Crystal & Symmetry & System & Theory & Remark & Result & expt. \\
\hline
TaW$_2$C$_3$ & P$\bar{6}$m2 & - & DFT (r2SCAN) & - & lowest Γ-point phonon frequency excluding acoustic modes (imaginary reported as negative) 122.7 cm⁻¹; ab-plane electron-phonon resistivity at room temperature 20.43 μΩ-cm; 300 K lattice-scattering resistivity along c 105.4 μΩ-cm; electron-phonon coupling strength λ 0.435; mean free path l$_e$ of conduction electrons at room temperature 5.726 nm & - \\
stannite SnCdCu$_2$Se$_4$ & I$\bar{4}$2m & - & r2SCAN+rVV10 & - & mean atomic volume 24.2 A^3/atom & volume = 24.26 Å³/atom (diffraction) \\
Mo$_2$O$_3$ & Immm & - & r2SCAN+U & - & largest local moment 1.71 μB; saturation magnetisation μ_0M_s 0.00 T; min(E$_{non}$-FM) − E$_{FM}$ -1379.4 meV per magnetic atom & - \\
InCu2Sb & P-6m2 & - & PET-MAD-S 1.6 (machine-learned potential) & - & G$_{Hill}$ 26.02 GPa; VRH Young's modulus 70.66 GPa; elastic stiffness c11 112.8 GPa; elastic stiffness c12 85.38 GPa; elastic stiffness c13 52.85 GPa; elastic stiffness c33 138.5 GPa & - \\
NbOF$_3$ & Cmcm & - & r2SCAN+rVV10 & - & density 4.30 g cm⁻³; energy relative to competing phases -42 meV per atom; cohesive energy 5.72 eV/atom & - \\
Fe$_3$Ba$_2$O$_6$Te & Fmm2 & - & DFT (r2SCAN) & - & computed E$_g$ 1.78 eV & - \\
NiBe$_4$Si & F$\bar{4}$3m & Al$_{Be}$, 1 in every 16 substituted & DFT-PBEsol & doubtful & N(E) within ~0.4 eV of E$_F$ 0.261 states/eV per atom & - \\
fluorite-type SrCl$_2$ & Fm$\bar{3}$m & - & vdW-DF-C09 & - & mean atomic volume 27.8 A^3/atom & volume = 28.30 Å³/atom (diffraction) \\
GaPt$_2$Mg & Fm$\bar{3}$m & - & DFT (r2SCAN) & - & hyperbolic bandwidth 0.00 eV; chroma 12; CIELAB lightness 75; red–green coordinate a* 10; b* 6; smallest principal plasma frequency ħω_p 7.91 eV & - \\
GaIn$_3$S$_4$ & Cmmm & - & DFT-PBEsol & - & computed E$_g$ 0.00 eV & - \\
half-Heusler SnPdZr & - & - & hybrid DFT (HSE06) & - & computed E$_g$ 0.67 eV & - \\
TaLi$_2$N$_2$ & P$\bar{3}$m1 & - & DFT (r2SCAN) & - & enthalpy of formation -0.99 eV/atom & - \\
MgZnO2 & P-4m2 & +1.6% biaxial strain in the (100) plane & rigid-ion Morse (force field) & - & energy difference ΔE with respect to the unstrained lattice 3.945 meV per atom; half-trace of the in-plane stress tensor (compression negative) 3.358 GPa & - \\
InAg$_2$Y$_2$ & I4/mmm & - & DFT (r2SCAN) & - & total magnetic moment per atom 0.00 μB/atom & - \\
AlB$_2$N$_2$P & P3m1 & - & DFT-PBE & - & enthalpy of formation -0.72 eV/atom & - \\
orthorhombic Ba1 O2 Pt1 & Cmcm & - & hybrid DFT (HSE06) & - & computed min. direct gap 3.56 eV & - \\
TcOsAl2 & P4/nmm & - & DFT-PBEsol & - & line resistivity at 8 nm linewidth and 300 K (square cross-section, spin-orbit effects included) 37.8 μΩ-cm & - \\
Suzuki phase CdNa$_6$Cl$_8$ & - & - & DFT (r2SCAN) & - & enthalpy of formation -1.96 eV/atom & - \\
Ga$_2$TeSe & P3m1 & Cd$_{Ga}$ (site 4 of 4), 1 in every 16 substituted & r2SCAN+D3(BJ) & - & computed largest eigenvalue gap in the neighborhood of the Fermi level 0.579 eV; computed highest occupied to lowest unoccupied eigenvalue gap 0.000 eV & GaTe0.5Se0.5 (alloy, monoclinic, C2/m): band gap = 1.8 eV (nanostructure, photoluminescence) \\
B2 CoAl & Pm-3m & - & DFT-PBE & - & N(E) within ~0.4 eV of E$_F$ 0.426 states/eV per atom & - \\
crystal of silicon grown at 700 °C with boron impurities at a density of 10^20.04 cm⁻³ & - & - & VASP (PBEsol with hybrid band edges) & - & log10 p (cm^-3) 20.04; log₁₀(compensating charge density/cm⁻³) 12.35; chemical potential excess over saturation 0.507 eV & - \\
Ta2NiS5 & Cmcm & sheet, 1 layer & PBE+D3(BJ) & - & cleaving energy 0.46 J m⁻² & - \\
ZrHfO$_4$ & P4/mmm & under 4 GPa & HSE06@PBE & - & computed E$_g$^dir 5.268 eV & - \\
Cs2LiLuI6 & Fm-3m & - & DFT (r2SCAN) & - & enthalpy of formation -1.64 eV/atom & - \\
tetragonal PdO & - & - & PET-OMAD-S (machine-learned potential) & - & G$_{Hill}$ 33.97 GPa; VRH Young's modulus 95.41 GPa; elastic stiffness c11 212.5 GPa; elastic stiffness c12 98.88 GPa; elastic stiffness c13 163.2 GPa; elastic stiffness c33 325.2 GPa & - \\
ZnO & F$\bar{4}$3m & - & rSCAN & - & m$_e$* 0.18 m_e & ZnO (P63mc): electron mass = 0.3 m_e \\
Li6O(PO4)Br & F-43m & - & hybrid DFT (HSE06) & - & computed E$_g$ 7.06 eV & - \\
Al2PAs & R3m & - & DFT (LDA) & - & elastic stiffness c33 159.6 GPa; elastic stiffness c44 38.81 GPa & - \\
WNi4Os3 & P-6m2 & - & DFT (r2SCAN) & - & largest local moment 0.51 μB; saturation magnetisation μ_0M_s 0.23 T; magnitude of the spin polarisation P at the Fermi energy 50 %; min(E$_{non}$-FM) − E$_{FM}$ 8 meV per magnetic atom & - \\
CsCu2S2 & I4/mcm & - & r2SCAN+rVV10 & - & total magnetic moment per atom 0.03 μB/atom & - \\
GaIn$_3$N$_4$ & Pm & - & DFT-PBE & - & a-axis length 5.647 angstrom; b 3.477 angstrom; unit-cell edge length c 6.053 angstrom & - \\
cubic MnRb$_2$F$_6$ & - & - & DFT (r2SCAN) & - & total magnetic moment per atom 0.33 μB/atom & - \\